1. C4H12N2O10P2V2 (space group P21/c, #14), (001)-oriented surface, half a layer of H termination above 2 H and VO: r²SCAN+U+rVV10 vertical relaxation of surface hydrogen (negative towards the centre of the slab) -0.09 Å
2. Cs3Rb2PuO6 (space group C2/m, #12): r²SCAN+U Pu spin moment magnitude (with SOC) 1.19 μ_B, total spin moment M_spin with spin–orbit coupling (SOC) 0.97 μB per formula unit
3. SnS monolayer on a NbSe2 electrode: r²SCAN+rVV10 work of adhesion W_adh for rigid separation 0.418 J/m², out-of-plane spacing between the 2D layer and the electrode 3.02 Å, WF of the contact 5.76 eV, VL shift on addition of the two-dimensional layer -0.815 eV
4. PdPtNiGa (space group P4/nmm, #129): r2SCAN (remark: doubtful: it includes the strain energy of another functional's geometry) ΔHf -0.4 eV atom⁻¹
5. LiBaPO4 (space group P31c): r²SCAN+SOC spin splitting ΔEVB 0.00 meV, conduction-band spin splitting 0.00 meV
6. SrLaSe2F (space group P4/nmm, #129): r²SCAN+rVV10 me* 0.44 m0
7. cubic CsCl(110)/orthorhombic Sb2Se3(100) heterostructure: r²SCAN+rVV10 with HSE06 band edges hole barrier from CsCl into Sb2Se3 -1.75 eV, electron barrier from Sb2Se3 into CsCl 3.50 eV
8. La2Rh4Ge3Sb (space group P-4m2, #115): r2SCAN ε2^inter(3 eV) 11, ε2^inter(5 eV) 8.6
9. RbK2PrV2O8 (space group P-3m1, #164): HSE06 (remark: 4f levels left out) theoretical Eg (direct) 5.06 eV
10. TaFe2 (space group P63/mmc, #194): LAK net spin moment 1.6 μB per atom
11. Ti2N2S (space group P-3m1, #164): r2SCAN modulus of rigidity 87.0 GPa, E-modulus 225 GPa, lateral contraction ratio ν 0.29, D_calc 4.28 g cm⁻³, K 181 GPa, universal anisotropy factor AU 0.66
12. Cu2CdSnSe2S2 (space group Fmm2, #42), Li substitutional on Cd (Li(Cd)): r²SCAN with HSE06 band edges charge-state transition level (1-/0) referenced to the VBM 0.05 eV, charge-state transition level (1-/0) under the CBM 0.81 eV
13. CoNi8Ir2 (space group C2/m, #12): r²SCAN+SOC Co orbital moment for magnetization along [203] 0.066 μ_B, Co orbital moment for magnetization along the b axis 0.068 μ_B
14. CaPd2Au (space group P4/mmm, #123): r2SCAN ħω_p (intraband, unscreened) 5.24 eV, lowest unscreened intraband plasma energy over electric-field directions 5.04 eV, lowest plasmon frequency 7.20 eV, interband threshold energy Eib 0.56 eV, solar absorptivity of the opaque material 47 %, daylight transmission at 10 nm thickness 27 %
15. CuMg14FeO16 (space group Pmmm, #47): r²SCAN+U local magnetic moment on Cu -0.45 μ_B, local magnetic moment on Fe 3.58 μ_B
16. HgZnSe2 (space group Cm, #8), for T = 300 K: r²SCAN+rVV10 phonon frequency below which 50% of the heat is carried for a grain size of 100 nm 58 1/cm, phonon frequency below which 90% of the heat is carried for a grain size of 100 nm 102 1/cm
17. FeNiAl12 (space group Amm2, #38): r2SCAN ΔHf -0.1 eV atom⁻¹
18. TaSbO5 (space group P-1, #2), ISPIN = 1: r²SCAN+rVV10 ΔHf -2.3 eV atom⁻¹
19. ScInSe2 (space group R-3m, #166): r²SCAN+rVV10 static relative permittivity 41
20. AgCuCdSiSe4 (space group I-4, #82): r2SCAN single-axis rms displacement u_rms (Ag, 298 K) 0.175 Å, single-axis rms displacement u_rms (Cu, 298 K) 0.150 Å, single-axis rms displacement u_rms (Cd, 298 K) 0.142 Å, single-axis rms displacement u_rms (Si, 298 K) 0.100 Å, single-axis rms displacement u_rms (Se, 298 K) 0.117 Å
21. Rb2Sb2TeSe3 (space group P1, #1): PBEsol isotropic shear modulus μ (Hill approximation) 5.36 GPa, modulus of elasticity (Hill average) 14.06 GPa, Poisson's ratio (Voigt–Reuss–Hill average) 0.311, longitudinal acoustic velocity (polycrystalline average) 2.125 km/s, vt (polycrystal) 1.114 km/s
22. RbH2PO3 (space group P21/c): r2SCAN number of electrons in occupied 2p states per O atom 5.1, O 2p-band center vs. VBM (occupied states) -2.04 eV
23. Rh7In (space group Fm-3m, #225): LDA N(E) within ~0.2 eV of EF 1.002 states/eV per atom, isotropic shear modulus μ (Hill approximation) 143.2 GPa, modulus of elasticity (Hill average) 367.2 GPa, C11 411.3 GPa, C12 216.0 GPa, C44 185.0 GPa
24. Y2Rh3Ge5 (space group Ibam, #72): r2SCAN EFG tensor eigenvalue Vzz for Y -1.51 ×10²¹ V/m², EFG asymmetry (Y) 0.57
25. Heusler Co2MnSi, dilute As solute: r2SCAN (remark: it replaces Si; with a chemical potential of -1.51 eV for the replaced atom) enthalpy of dissolution of the solute from its elemental form -0.38 eV
26. Ba2SrSn2O7 (space group I4/mmm, #139): r2SCAN effective mass of conduction electrons within the a–b plane 0.32 m0, electron m* (∥ c) 0.58 m0
27. Y2RuF2 (space group I4/mmm, #139): r2SCAN hyperbolic window width 0.30 eV, interband ε2 averaged over 800–2500 nm 9.4
28. Sr2BrCl3 (space group Amm2, #38): r²SCAN+rVV10 shifted to the HSE06 gap long-wavelength refractive index 1.63, electronic contribution to the dielectric constant 2.67, real refractive index (589 nm) 1.65, optical birefringence (λ → ∞) 0.033, birefringence at 589 nm 0.035, Abbe coefficient 43
29. inverse Heusler Fe2CoSi (space group F-43m): PBE local spin moment on Fe 2.64 μ_B, local spin moment on Co 1.06 μ_B
30. zinc germanate (space group Imma, #74), at the lattice parameters of Zn2ZrO4: HSE06 (remark: without LO-TO splitting) ω_max(Γ) 613 1/cm; vs experiment: unstrained Zn2GeO4 (R-3): highest zone-centre phonon 802 cm⁻¹ (micro-Raman)
31. CaAs2O6 (space group P-31m, #162), interstitial Ca (Ca(i)), at the allowed chemical potentials that minimize its formation energy: r²SCAN with HSE06 band edges (remark: further charges may be stable) midgap formation energy 3.18 eV
32. molybdenum disulfide (space group P-6m2, #187): r²SCAN+rVV10 density-of-states mass of conduction electrons 3.2 m0, effective density of states for electrons at room temperature 1.4e+20 per cm³, energy offset of the second conduction band from the first 0.65 eV, hole mass 1.0 m0, hole DOS effective mass 1.0 m0, VB effective density of states at room temperature 2.7e+19 per cm³; vs experiment: MoS2 (2H, P63/mmc): hole mass 0.8 m_e (in the basal plane, 20 K, ARPES)